Q: What does r2SCAN+D3(BJ) give for S (P3$_2$21) (+0.75% [0001] uniaxial strain)?
A: The volume is 24 Å³ per atom.
As measured, unstrained S (Fddd) has a volume of 25.76 Å³/atom (298 K, diffraction).

Task: estimate the r2SCAN+rVV10 result for Y3BiTe2 (Immm).
Answer: volume 30 Å³ per atom

Task: estimate the r2SCAN+rVV10 result for Cs2HfBi2 (Ibam).
Answer: volume 48 Å³ per atom

Q: What does r2SCAN+rVV10 give for CuMg$_2$ (P6$_3$/mmc)?
A: The volume is 17 Å³ per atom.
As measured, CuMg2 (Fddd) has a volume of 18.22 Å³/atom (diffraction).

Task: estimate the r2SCAN+D3(BJ) result for P2TeO8 (C2/m).
Answer: volume 15 Å³ per atom

Task: estimate the optB86b-vdW result for ordered Rb$_{0.5}$Cs$_{0.5}$ZnP (P$\bar{3}$m1).
Answer: volume 27 Å³ per atom

Q: What does PET-OMAD-S (machine-learned potential) give for AuPdYMg (F$\bar{4}$3m)?
A: The volume is 19 Å³ per atom.

Q: What does SevenNet-l3i5 (machine-learned potential) give for ordered Cd$_2$PdGa$_{0.5}$Al$_{0.5}$ (P$\bar{6}$m2) ((0001) biaxial strain, ε = -2.4%)?
A: The volume is 19 Å³ per atom.

Q: What does DFT-LDA give for Al4NP2Bi (P-4m2)?
A: The volume is 19 Å³ per atom.

Task: estimate the r²SCAN result for Ir7Zn5B3 (Pmma).
Answer: volume 12 Å³ per atom

Task: estimate the PET-MAD-S 1.6 (machine-learned potential) result for Zn$_3$SSe$_2$ (I$\bar{4}$m2).
Answer: volume 22 Å³ per atom

Task: estimate the Stillinger-Weber (force field) result for ordered Cd$_{0.375}$Zn$_{0.625}$S$_{0.5}$Se$_{0.5}$ (P3m1).
Answer: volume 23 Å³ per atom

Q: What does HSE give for Ni$_7$Rh (Fm$\bar{3}$m)?
A: The volume is 12 Å³ per atom.

Q: What does r2SCAN+rVV10 give for Hg$_2$TlNaCl$_8$ (P$\bar{1}$)?
A: The volume is 27 Å³ per atom.

Q: What does PET-MAD-S 1.6+D3(BJ) (machine-learned potential) give for Nb$_2$HfO$_7$ (Pa$\bar{3}$) (at 4 GPa)?
A: The volume is 16 Å³ per atom.

Q: What does r²SCAN give for Am$_3$Na$_5$O$_8$ (R$\bar{3}$m)?
A: The volume is 14 Å³ per atom.

Task: estimate the GGA-PBEsol result for Ag$_2$CaSiSeS$_3$ (P1).
Answer: volume 21 Å³ per atom

Task: estimate the r²SCAN result for Sr$_3$Li$_4$Ge$_2$N$_6$ (C2/m).
Answer: volume 13 Å³ per atom
When Sr3Li4Ge2N6 (C2/m) is measured, the volume is 12.94 Å³/atom (diffraction).

Task: estimate the r²SCAN result for Al$_2$Ag$_4$Mg$_3$ (C2/m).
Answer: volume 18 Å³ per atom

Task: estimate the r²SCAN result for SnCu$_3$ (Pm$\bar{3}$m).
Answer: volume 14 Å³ per atom
Measurements on SnCu3 (Cmcm) find a volume of 14.27 Å³/atom (293 K, diffraction).

Task: estimate the revTPSS result for Ru$_3$Ta (P$\bar{6}$m2).
Answer: volume 14 Å³ per atom

Task: estimate the MS1 result for Ga$_4$Fe (P4/mmm) (remark: doubtful).
Answer: volume 17 Å³ per atom

Q: What does HSE give for Hf$_5$Ca$_2$O$_{12}$ (P$\bar{1}$)?
A: The volume is 13 Å³ per atom.

Task: estimate the GGA-PBEsol result for Fe$_3$MnSi$_4$ (R3) ((0001) biaxial strain, ε = -1.6%).
Answer: volume 11 Å³ per atom